First-principles data

When cubic Au2ZnGe (Fm-3m, No. 225) is calculated with MACE-MPA-0 (machine-learned potential), the polycrystalline longitudinal sound velocity is 2.786 km s⁻¹, the transverse elastic wave velocity in the polycrystal is 0.279 km s⁻¹ and the θD from the mean sound velocity is 36.48 K.

We ran r²SCAN+rVV10 on monoclinic CoGa15Bi8P8 (C2, No. 5) and found that its shear modulus of elasticity is 33 GPa and its E is 85 GPa.

We ran r²SCAN+rVV10 on orthorhombic HgCd2S3 (Cmc2_1, No. 36) and found that its spontaneous polarization is 52.9 μC/cm2, its upper limit of the energy barrier to polarisation reversal is 80.8 meV/atom, its polar well depth ΔE per atom (upper bound) is 80.8 meV/atom, its ideal polarisation reversal field (upper limit) is 19.4 MV/cm and its excess energy of the non-polar reference phase over the polar crystal is 80.8 meV/atom.

When hexagonal ScPt2Ga (P6_3/mmc, No. 194) is calculated with DFT-HSE06, the elastic tensor component C33 is 229.5 GPa, the elastic tensor component C44 is 42.10 GPa, the νH is 0.385, the polycrystalline longitudinal sound velocity is 4.196 km s⁻¹, the transverse elastic wave velocity in the polycrystal is 1.814 km s⁻¹ and the θD from the mean sound velocity is 236.8 K.

When C4H12Br4PtS2 (P21/c) is calculated with r²SCAN+rVV10, the calculated Eg is 2.0 eV.

We ran r²SCAN+rVV10 on monoclinic La4GaAsSe2 (P2/m, No. 10) and found that its shear modulus of elasticity is 35.9 GPa, its E is 91.0 GPa, its Poisson's coefficient ν is 0.27, its crystal density is 6.07 g/cc, its K is 64.9 GPa and its universal elastic anisotropy (AU) is 1.5.

When hexagonal Yb5CuSn3 (P6_3/mcm, No. 193) is calculated with DFT-r2SCAN, the electronic density of states at the Fermi level N(EF) is 2.16 per eV per atom.

When tetragonal LaY15Sc4 (P4/mmm, No. 123) is calculated with DFT-r2SCAN, the N_5d(EF) of La in states/(eV·La atom) is 0.68, the N_4f(EF) of La in states/(eV·La atom) is 0.10, the N_4d(EF) of Y in states/(eV·Y atom) is 0.79 and the N_3d(EF) of Sc in states/(eV·Sc atom) is 0.90.

We ran DFT-r2SCAN on a (10-12)-oriented surface of trigonal NiMnSe2 (P-3m1, No. 164) (Se termination above NiMn) and found that its average surface stress (fxx + fyy)/2 (positive in tension) is 1.8 N/m.

When orthorhombic CdBe3Te4 (Pmm2, No. 25) is calculated with DFT-r2SCAN, the lowest optical-branch frequency at the BZ center (negative for an imaginary mode) is 48.99 cm-1.

When monoclinic Ni4Rh2Cu3 (C2/m, No. 12) is calculated with DFT-r2SCAN, the N_3d(EF) of Ni in states/(eV·Ni atom) is 1.11, the N_4d(EF) of Rh in states/(eV·Rh atom) is 1.17 and the N_3d(EF) of Cu in states/(eV·Cu atom) is 0.27.

When holes in Ag2InBS4 (I-4) is calculated with r²SCAN with spin–orbit coupling, the absolute Seebeck coefficient S(T = 900 K) at doping level N = 1e+18 cm⁻³ is 766 μV/K, the absolute Seebeck coefficient S(T = 900 K) at doping level N = 1e+19 cm⁻³ is 568 μV/K, the absolute Seebeck coefficient S(T = 900 K) at doping level N = 1e+20 cm⁻³ is 371 μV/K and the absolute Seebeck coefficient S(T = 900 K) at doping level N = 1e+21 cm⁻³ is 183 μV/K.

When rhombohedral PbGeF6 (R-3, No. 148) is calculated with DFT-r2SCAN, the calculated lowest direct bandgap is 5.95 eV and the calculated Eg (with SOC) is 5.42 eV.

We ran DFT-r2SCAN on trigonal SrMg2CrH8 (P-3m1, No. 164) and found that its plasma frequency is 1.49 eV, its Fermi-surface rms average of vF is 2.53 ×10⁵ m/s, its ρ0λ product is 58.6 ×10⁻¹⁶ Ω m², its lowest plasma frequency ωp is 0.60 eV, its highest plasma frequency ωp in any direction is 1.77 eV and its best-axis ρλ is 41.5 ×10⁻¹⁶ Ω m².

We ran DFT-r2SCAN on hexagonal ScPd2Zn3 (P6/mmm, No. 191) and found that its average volume of scandium atoms by Bader partitioning is 12.5 Å³, its average volume of palladium atoms by Bader partitioning is 19.4 Å³ and its average volume of zinc atoms by Bader partitioning is 14.9 Å³.

When YCo2Ni2Sn (Cmmm) is calculated with HSEsol, the net spin moment is 0.7 μ_B/atom.

We ran r²SCAN+rVV10 on cubic Zr3HgO (Pm-3m, No. 221) and found that its formation energy per atom is -1.3 eV atom⁻¹.

We ran r²SCAN+rVV10 on tetragonal Cs3RuBr7 (P4/mbm, No. 127) and found that its net spin moment is 0.0 μ_B/atom.

We ran DFT-r2SCAN on monoclinic Pt2O2F3 (C2/c, No. 15) and found that its second-order elastic constant C44 is 79.4 GPa, its second-order elastic constant C55 is 24.1 GPa, its second-order elastic constant C66 is 39.3 GPa, its second-order elastic constant C15 is 12.9 GPa, its second-order elastic constant C25 is 2.6 GPa and its second-order elastic constant C35 is -2.5 GPa.

We ran DFT-r2SCAN on MgSiO3 (Pbca) and found that its clamped-ion permittivity ε∞ computed with the r2SCAN functional is 2.73. Experimentally, it has an electronic permittivity of 2.76 (along a, 60 K, polarised infrared reflectance).

We ran r²SCAN with spin–orbit coupling on trigonal Mg2Ga2Se5 (P-3m1, No. 164) (remark: The undoped crystal's own electrons and holes change the coefficient by 10 μV/K or more up to 10¹⁸ per cm³ at 900 K, and the second set's often at heavier doping and lower temperature too. Those values hang on the gap, and on giving electrons and holes the same relaxation time. r2SCAN usually makes a gap too narrow. HSE06 gives these bands a gap of 1.24 eV) and found that its relaxation-time-normalized electrical conductivity of the undoped crystal parallel to the a axis at 600 K is 0.0016 ×10¹⁸ per Ω m s, its relaxation-time-normalized electrical conductivity of the undoped crystal parallel to the a axis at 900 K is 0.043 ×10¹⁸ per Ω m s, its σc/τ (undoped, 600 K) is 0.00067 ×10¹⁸ per Ω m s and its σc/τ (undoped, 900 K) is 0.016 ×10¹⁸ per Ω m s.

We ran RPA+ on HSE06's orbitals on interstitial tin diffusion in SiGe (ordered zinc-blende, charge state 0) and found that its ΔEm for three-dimensional migration is 1.12 eV.

When Sc8RuIr2 (C2/m) is calculated with DFT-r2SCAN, the electric field gradient Vzz at Ru is 6.68 ×10²¹ V/m², the ηQ(Ru) is 0.84, the magnitude of CQ(Ru) is 74.3 MHz and the highest nuclear quadrupole resonance frequency of ruthenium is 20.2 MHz.

We ran DFT-r2SCAN on monoclinic Na3AgU2S6 (C2/m, No. 12) and found that its N_4d(EF) of Ag in states/(eV·Ag atom) is 0.003, its N_6d(EF) of U in states/(eV·U atom) is 0.056, its N_5f(EF) of U in states/(eV·U atom) is 0.70 and its N_3p(EF) of S in states/(eV·S atom) is 0.032.